Calculated properties

According to r2SCAN+rVV10, C9H8N4O2S (space group P-1) has a field gradient Vzz (S) of 16.3 ×10²¹ V/m², a field gradient's asymmetry (S) of 0.81, a quadrupole coupling size (S) of 27.3 MHz and a highest NQR line (S) of 15.1 MHz.
According to r2SCAN, LaMg4Ag2 (space group P42/mnm) has a bulk modulus of 52 GPa.
According to r2SCAN+rVV10, cubic Cu(100) deposited on cubic Ca3PN(100), coincidence cell 3 has a shortest distance across of 2.30 Å and an interface dipole of 1.44 eV.
According to MACE-MPA-0 (machine-learned potential), GdNi2 (space group Fd-3m) has a lowest optical phonon at the zone centre (negative if imaginary) of 94.04 cm⁻¹.
At the r2SCAN level, YRh4Zn3 (space group P4/mmm) (remark: metallic, and in good metals electrons carry most of the heat) shows a bulk over shear modulus of 2.43, a longitudinal sound speed of 5.07 km/s, a transverse sound speed of 2.61 km/s, a mean sound speed of 2.93 km/s, a Debye temperature of 354 K and a minimum lattice thermal conductivity of 0.95 W/(m K).
At the r2SCAN level, TiTa4W3 (space group R3m) shows a calculated band gap of 0.0 eV.
At the HSE06 level, a Ru_{C} center in 3C-SiC (space group F-43m) shows a zero phonon line (electron capture at charge +1) of 1.30 eV, a relaxation energy (electron capture at charge +1) of 0.83 eV, a mean phonon energy (electron capture at charge +1) of 44 meV and a classical barrier to nonradiative capture (electron capture at charge +1) of 0.07 eV.
At the r2SCAN level, Na2HOCl (space group P21/m) shows a volume of 15 Å³ per atom.
According to DD-RSH-CAM, tetragonal LaVO4 (space group I41/amd) (+2.25% biaxial strain in the (001) plane) has a calculated band gap of 6.3 eV. In experiments on unstrained LaVO4 (monoclinic monazite, P21/c), the band gap is 3.5 eV (powder).
According to r2SCAN, ZrTa2O7 (space group C2) (temperature: 300) has a lattice thermal conductivity in its best direction at 300 K by the Boltzmann equation in r2SCAN of 10.45 W/(m K), a mean lattice thermal conductivity with one isotope of each element at 300 K by the Boltzmann equation in r2SCAN of 8.10 W/(m K), a share of the heat-carrying phonons' scattering that is by four-phonon collisions at 300 K by the Boltzmann equation in r2SCAN of 8.0 %, a free path beyond which half of the heat is carried at 300 K by the Boltzmann equation in r2SCAN of 17.1 nm, a lattice thermal conductivity along a at 300 K by the Boltzmann equation in r2SCAN of 10.45 W/(m K) and a lattice thermal conductivity along b at 300 K by the Boltzmann equation in r2SCAN of 10.24 W/(m K).
At the r2SCAN level, BaAl2Ti2O8 (space group P-3) shows a highest phonon frequency of 1100 cm-1, a highest longitudinal phonon frequency at gamma of 1100 cm-1, a mean phonon frequency of 411 cm-1, a Debye temperature of the mean phonon frequency of 789 K, a widest phonon gap of 66 cm-1 and a zero point energy of 76.5 meV/atom.
According to r2SCAN, Y3Ge6N11 (space group P4bm) has an electrons per atom (filled shells, Y 4d) of 1.2, a band centre from the valence band top (filled shells, Y 4d) of -2.29 eV, an electrons per atom (filled shells, Ge 4s) of 0.9, a band centre from the valence band top (filled shells, Ge 4s) of -10.55 eV, an electrons per atom (filled shells, Ge 4p) of 1.2 and a band centre from the valence band top (filled shells, Ge 4p) of -4.19 eV.
At the r2SCAN level, CaMg4Sn5 (space group P4/mmm) shows a field gradient Vzz (Ca) of -0.65 ×10²¹ V/m², a field gradient's asymmetry (Ca) of 0.00, a quadrupole coupling size (Ca) of 0.639 MHz and a highest NQR line (Ca) of 0.137 MHz.
According to MACE-MPA-0 (machine-learned potential), SrAlGaSe4 (space group Ama2) has a bulk modulus of 33 GPa.
At the r2SCAN level, Mg2Ni9Ga8 (space group P6/mmm) shows a volume of 13 Å³ per atom.
According to r2SCAN, HoCoSi2 (space group Cmcm) has a states at the Fermi level of 0.44 per eV per atom.